First-principles data

Calculations on RbLi2VO4 (No. 121) with DFT (r2SCAN) yield a ΔE$_{f}$ of -2.40 eV atom⁻¹. Calculations on NdV$_{2}$O$_{6}$(IO$_{3}$) (Pbcm) with DFT (r2SCAN) yield a ΔE$_{f}$ of -2.24 eV atom⁻¹. With DFT (r2SCAN), we obtain for KBaZrTaO$_{6}$ (P4/nmm) a ΔE$_{f}$ of -3.28 eV atom⁻¹. Calculations on SnSi7C8 (R3m) with vdW-DF-cx (remark: doubtful: it includes the strain energy of another functional's geometry) yield a ΔE$_{f}$ of -0.04 eV atom⁻¹. With r2SCAN+rVV10, we obtain for HfBi$_{2}$ (Pnnm) a ΔE$_{f}$ of -0.20 eV atom⁻¹. With DFT (r2SCAN), we obtain for Ca$_{2}$Pd$_{6}$Ge (C2/m) a ΔE$_{f}$ of -0.67 eV atom⁻¹. With PET-OMat-S (machine-learned potential), we obtain for MgCuAgI4 (Ama2) a ΔE$_{f}$ of -0.66 eV atom⁻¹. Calculations on lithium niobite (LiNbO$_{2}$) with DFT (r2SCAN) yield a ΔE$_{f}$ of -2.61 eV atom⁻¹. With AM05, we obtain for aluminum niobate (I4$_{1}$md) a ΔE$_{f}$ of -2.86 eV atom⁻¹. With SevenNet-0 (machine-learned potential), we obtain for LiAuAs$_{2}$ (C2/m) a ΔE$_{f}$ of -0.22 eV atom⁻¹. Calculations on 1T-niobium ditelluride with r2SCAN+rVV10 yield a ΔE$_{f}$ of -0.51 eV atom⁻¹. With DFT (r2SCAN), we obtain for ReFe$_{15}$ (Pm$\bar{3}$m) a ΔE$_{f}$ of 0.03 eV atom⁻¹. Calculations on C$_{28}$H$_{22}$N$_{8}$O$_{6}$ (P$\bar{1}$) with r2SCAN+rVV10 yield a ΔE$_{f}$ of -0.15 eV atom⁻¹. With DFT (r2SCAN), we obtain for Mg4PdAu3 (Im-3m) a ΔE$_{f}$ of -0.64 eV atom⁻¹. Calculations on Cs2YbCdF6 (Fm-3m) with DFT (r2SCAN) yield a ΔE$_{f}$ of -3.18 eV atom⁻¹. With DFT (r2SCAN), we obtain for HfFeCoB$_{2}$ (I$\bar{4}$m2) a ΔE$_{f}$ of -0.55 eV atom⁻¹. With DFT (PBEsol), we obtain for lithium hexafluoroantimonate (Fm$\bar{3}$m) a ΔE$_{f}$ of -2.52 eV atom⁻¹. Experiment gives Zr5Si3 (P63/mcm) a formation enthalpy of -613 kJ/mol. Calculations on Mn5Si3-type Zr5Si3 (P63/mcm) with optB86b-vdW yield a ΔE$_{f}$ of -0.84 eV atom⁻¹. Calculations on HgZn$_{3}$Se$_{4}$ (Pmn2$_{1}$) with hybrid DFT (HSE06) yield a ΔE$_{f}$ of -0.72 eV atom⁻¹. Calculations on TlTaS$_{3}$ (Pnma) with vdW-DF-cx yield a ΔE$_{f}$ of -0.84 eV atom⁻¹. Calculations on TbVO4 (I41/amd) with r2SCANh yield a ΔE$_{f}$ of -3.32 eV atom⁻¹. Calculations on ZrPd$_{2}$Pt$_{8}$ (C2/m) with DFT (r2SCAN) yield a ΔE$_{f}$ of -0.43 eV atom⁻¹. With DFT (r2SCAN), we obtain for Sr$_{3}$VO$_{6}$ (Cmc2$_{1}$) a ΔE$_{f}$ of -2.87 eV atom⁻¹. Experiment gives GdFe2 (Fd-3m) a formation enthalpy of -35 kJ/mol (at 298 K, by solution calorimetry). With revPBE+D3, we obtain for C15 GdFe2 (Fd-3m) a ΔE$_{f}$ of -0.13 eV atom⁻¹. Calculations on Au$_{2}$In$_{3}$ (P$\bar{3}$m1) with LAK (remark: doubtful: it includes the strain energy of another functional's geometry) yield a ΔE$_{f}$ of -0.20 eV atom⁻¹. Calculations on Sr2AuN (R-3m) with hybrid DFT (HSE06) yield a ΔE$_{f}$ of -0.58 eV atom⁻¹. With DFT (r2SCAN), we obtain for Ni$_{3}$Ta$_{7}$O$_{19}$ (P6$_{3}$/m) a ΔE$_{f}$ of -2.62 eV atom⁻¹. With DFT (r2SCAN), we obtain for NiPd$_{2}$Cu (P4/mmm) a ΔE$_{f}$ of -0.04 eV atom⁻¹. Calculations on W2AlInS8 (C2/m) (C2/m order with 0% unlike pairs) with DFT (r2SCAN) yield a ΔE$_{f}$ of -0.66 eV atom⁻¹. Calculations on Pd$_{2}$CoSn (F$\bar{4}$3m) with SCAN (remark: doubtful: it includes the strain energy of another functional's geometry) yield a ΔE$_{f}$ of -0.28 eV atom⁻¹. With DFT (r2SCAN), we obtain for AgZnRuF$_{6}$ (P$\bar{3}$1c) a ΔE$_{f}$ of -1.92 eV atom⁻¹. Calculations on Ru$_{2}$PtCuAl$_{4}$ (C222) with r2SCAN+SOC yield a ΔE$_{f}$ of -0.64 eV atom⁻¹.